DFT results

Compound; Space group; Case; Method; Volume [Å³/atom]; observed
AgCuFeF6; No. 15; -; r²SCAN+U; 14; -
ordered InAs0.875P0.125; No. 216; -; DFT-HSE06; 28; -
ScRh6Al5; No. 65; -; DFT-r2SCAN; 14; -
antifluorite Li2S; Fm-3m; -; DFT-PBE; 16; volume = 15.62 Å³/atom (diffraction)
ordered ZrTe0.25Se0.75; No. 107; -; DFT-PBEsol; 21; -
C12H20O2; P21; -; r²SCAN+rVV10; 8; -
KCeNiS3; No. 63; -; DFT-r2SCAN; 24; -
Ca6Ag2Al; No. 69; -; DFT-r2SCAN; 31; -
Y4C2SbS; P-6m2; -; DFT-r2SCAN; 21; -
CaMg2Al2N4; No. 8; -; DFT-r2SCAN; 12; -
LuMgF5; No. 15; -; PET-OMat-S (machine-learned potential); 14; -
C6H14N4O4S2; No. 2; at 1 GPa; r²SCAN+D4; 9; C6H14N4O4S2 (P-1) at ambient pressure: volume = 10.37 Å³/atom (100 K, diffraction)